Simulation summary

Crystal & Symmetry & System & Method & Result & observed \\
\hline
C$_{34}$H$_{18}$O$_{20}$Sr$_{5}$ & P$\bar{1}$ & - & HSE06 & computed E$_{gap}$ 4.66 eV & - \\
NbV$_{2}$Al$_{2}$ & C2/m & - & r²SCAN & reflectance at 450 nm 53 %; reflectance at 550 nm 52 %; reflectance at 633 nm 55 %; reflectance at 650 nm 55 % & - \\
Ag$_{3}$Sn & Imm2 & - & RPA@r²SCAN & E$_{form}$ 0.03 eV per atom & Ag3Sn (Pmmn): formation enthalpy -18.8 kJ/mol, or -0.0486 eV per atom (extrapolated from measurements at 327 to 427 K, at 298 K, by electromotive force measurements) \\
NiPd2Sb4 & C2/m & - & r²SCAN & zz component of the Ni electric-field-gradient tensor in its principal axis system -2.57 ×10²¹ V/m²; EFG asymmetry parameter η at the Ni site 0.68; magnitude of the Ni quadrupole coupling constant 10.1 MHz; highest nuclear quadrupole resonance frequency of nickel 5.42 MHz; zz component of the Pd electric-field-gradient tensor in its principal axis system -2.65 ×10²¹ V/m²; EFG asymmetry parameter η at the Pd site 0.49 & - \\
La$_{6}$Fe$_{9}$Al$_{5}$ & I4/mcm & - & r²SCAN & magnetization M 1.09 μB/atom & - \\
ordered Mg$_{0.5}$Zn$_{0.5}$Rh & Fm$\bar{3}$m & - & r²SCAN & density of electronic states at ε$_{F}$ 0.48 per eV per atom & - \\
InSiTe & R$\bar{3}$m & - & r²SCAN+rVV10 and r²SCAN & effective LO phonon energy ħω_LO 20 meV & - \\
MoO(PO4) & Cc & - & Boltzmann equation in r²SCAN+U & relative contribution of phonon coherences to the lattice thermal conductivity at 300 K (BTE, r2SCAN+U) 5.00 %; r2SCAN+U BTE mode-averaged phonon linewidth normalized by frequency at 300 K 1.70 % & - \\
Rh$_{3}$Zn$_{2}$Si$_{2}$ & R$\bar{3}$m & - & r²SCAN & bare intraband plasma frequency ħω_p 5.60 eV; lowest bare plasma energy over all polarisations 4.37 eV; lowest plasmon energy 19.88 eV; opaque-surface solar absorptance α$_{sol}$ 41 %; fraction of daylight transmitted by a 10-nm-thick film 25 %; hyperbolic spectral bandwidth Δ(ħω) 0.00 eV & - \\
silicon telluride & P$\bar{3}$1m & - & r²SCAN+rVV10 & reflectance at 450 nm 47 %; reflectance at 550 nm 42 %; reflectance at 633 nm 39 %; reflectance at 650 nm 39 % & - \\
C$_{12}$H$_{11}$F$_{3}$N$_{6}$ & P$\bar{1}$ & - & HSE06 & computed E$_{gap}$ 4.75 eV & - \\
MgInBr$_{2}$Cl & P4/mmm & +2% uniaxial strain along [110] & SevenNet-0 (machine-learned potential) & minimum optical phonon frequency ω$_{min}$ at the Γ point (imaginary modes negative) -50.48 cm^-1 & - \\